Simulation summary

compound & symmetry & system & theory & remark & result & expt. \\
\hline
CsCuS6 & P-1 & - & vdW-DF3-opt2 & - & formation energy -0.4 eV per atom & - \\
NaY2SbO6 & R3 & - & r2SCAN & - & calculated least direct gap 4.32 eV; calculated band gap with spin-orbit coupling 4.09 eV & - \\
W on H-terminated diamond(110) & - & - & r2SCAN & - & interface energy 2.59 J/m² & - \\
K & Im-3m & - & LDA & - & volume 59 Å³ per atom & volume = 75.62 Å³/atom (diffraction) \\
Pd$_{2}$HfSb & P4/mmm & 121Sb Mössbauer parameters & r2SCAN & - & isomer shift against InSb (Sb) -1.54 mm/s; quadrupole coupling (Sb) 12.29 mm/s; field gradient Vzz (Sb) -28.0 ×10²¹ V/m²; field gradient's asymmetry (Sb) 0.00 & - \\
TmMoO$_{4}$F & C2/m & $\mathrm{O_{i}}$ center & r²SCAN with HSE06 band edges & further charges may be stable & emission width at 300 K (hole capture at charge -2) 0.70 eV & - \\
CdSeS & Pca2$_{1}$ & - & r2SCAN & - & volume 23 Å³ per atom & - \\
ordered InP$_{0.5}$As$_{0.25}$Sb$_{0.25}$ & Pmm2 & $\mathrm{Bi_{P}}$ center (site 3 of 3), 1 of 8 replaced & r²SCAN+D3(BJ)-ATM & - & substitution energy 0.7 eV & - \\
TiPdAl & P-62m & - & r2SCAN & - & volume 16 Å³ per atom & - \\
uranous-uranic oxide & Cmmm & - & r²SCAN+U & - & electron mass (along c) 13 m_e & - \\
LiBr·H$_{2}$O & Cmcm & conduction electrons & r²SCAN + spin-orbit coupling & - & Seebeck coefficient at 600 K (doping 1e+18 per cm³) -465 μV/K; Seebeck coefficient at 600 K (doping 1e+19 per cm³) -271 μV/K; Seebeck coefficient at 600 K (doping 1e+20 per cm³) -105 μV/K & - \\
Ba$_{4}$YNb$_{3}$O$_{12}$ & Im-3m & - & r2SCAN & - & field gradient Vzz (Ba) 2.61 ×10²¹ V/m²; field gradient's asymmetry (Ba) 0.00; quadrupole coupling size (Ba) 14.9 MHz; highest NQR line (Ba) 7.44 MHz; field gradient Vzz (Y) 0.00 ×10²¹ V/m²; field gradient Vzz (Nb) -12.4 ×10²¹ V/m² & - \\
HfSnMoO6 & #102 & - & r2SCAN & has imaginary modes; without LO-TO splitting & highest zone-center phonon 770 cm⁻¹ & - \\
ZnMnSe$_{2}$ & P3m1 & - & r2SCAN & - & distance to the next valence band of its spin 0.06 eV & - \\
V$_{3}$SeI$_{7}$ & P1 & - & HSE06 & - & sizes of the largest moments within atomic spheres (V) 1.96 μB & - \\
CoICl & Pna2$_{1}$ & - & r²SCAN+U+rVV10 & - & magnetic moment 0.0 μB per atom & - \\